Calculations on K$_{4}$AgAuBr$_{10}$ (P4mm, No. 99) with evGW0@PBEsol yield a calculated band gap of 1.03 eV.

With TASK, we obtain for Sr$_{4}$GeSeBr$_{2}$ (P2/m, No. 10) a calculated smallest direct gap of 1.056 eV.

With HSE06, we obtain for Ca$_{2}$ZrTiGe$_{2}$O$_{10}$ (P$\bar{1}$, No. 2) a calculated band gap of 4.93 eV.

With r2SCAN with HSE06 band edges, we obtain for a Mg-site vacancy (V$_\text{Mg}$) in Mg$_{2}$CdS$_{3}$ (Fdd2, No. 43) (under growth conditions most conducive to the defect, on the 8a site at (0, 0, 0)) (remark: further charges may be stable) a formation energy with Fermi level at valence band top (charge -2) of 6.01 eV.

Calculations on Li$_{4}$Dy$_{3}$TmTe$_{8}$ (R$\bar{3}$m, No. 166) with r2SCAN+rVV10 shifted to the HSE06 gap yield a refractive index at 589 nm (across c) of 3.24 and a refractive index at 589 nm (along c) of 2.97.

With r2SCAN+rVV10, we obtain for tantalum carbide (100) with a rhodium monotelluride (10$\bar{1}$0) overlayer a work of separation of 0.95 J/m², a shortest distance across of 2.88 Å and a contact potential of 1.14 eV.

Calculations on amorphous GeSiSeS (atomic ratio Ge:Si:Se:S = 23:29:24:24) with r2SCAN+rVV10 (remark: a learned potential made the glass) yield a harmonic heat capacity (500 K) of 0.460 J/(g K) and a harmonic heat capacity (600 K) of 0.467 J/(g K).

Calculations on electrons in MgGeAs$_{2}$ (I$\bar{4}$2d, No. 122) with PBEsol on HSE06 bands yield a highest phonon energy of 39 meV.

With r2SCAN, we obtain for LaMgZnGa2 (I-4m2) a reflectance (450 nm) of 56 %, a reflectance (550 nm) of 53 %, a reflectance (633 nm) of 55 % and a reflectance (650 nm) of 55 %.

Calculations on an O-site vacancy (v$_\text{O}$) in pucherite (BiVO$_{4}$) (position 8d, fractional coordinates 0.15, 0.31, 0.04, growth limit with the lowest E$_{form}$ for this defect) with r2SCAN with HSE06 band edges (remark: further charges may be stable) yield a formation energy with Fermi level at valence band top (charge +2) of -4.36 eV, a formation energy with Fermi level at valence band top (charge +1) of -1.38 eV and a formation energy with Fermi level at valence band top (charge 0) of 2.28 eV.

Calculations on a native Ta interstitial (Ta$_\text{i}$) in thoreaulite (SnTa$_{2}$O$_{6}$) with r2SCAN with HSE06 band edges yield a transition level above valence band (+5/+4) of 1.79 eV, a transition level below conduction band (+5/+4) of 1.24 eV, a transition level above valence band (+4/+3) of 1.96 eV and a transition level below conduction band (+4/+3) of 1.08 eV.

Calculations on Ba$_{4}$OF$_{6}$ (P4$_{2}$/nmc, No. 137) with r2SCAN yield a mean Bader basin volume (Ba) of 25.7 Å³, a mean Bader basin volume (O) of 21.8 Å³ and a mean Bader basin volume (F) of 17.4 Å³.

With HSE06, we obtain for Ag6ZrF12 (R-3) a sizes of the largest moments within atomic spheres (Ag) of 0.22 μB.

Calculations on B$_{2}$PAs (I$\bar{4}$2d, No. 122) (-0.8% biaxial strain parallel to (100)) with GFN1-xTB (tight binding) yield a volume of 12.4 Å³ per atom.

With r2SCAN, we obtain for MgCuSi (P4/nmm) a states at the Fermi level per eV per atom of its element (Cu 3d) of 0.12 and a states at the Fermi level per eV per atom of its element (Si 3p) of 0.57.

As measured, CsGaTe2 (C2/c) has a volume of 38.40 Å³/atom (diffraction). Calculations on CsGaTe$_{2}$ (C2/m, No. 12) with r2SCAN+rVV10 yield a volume of 40.1 Å³ per atom.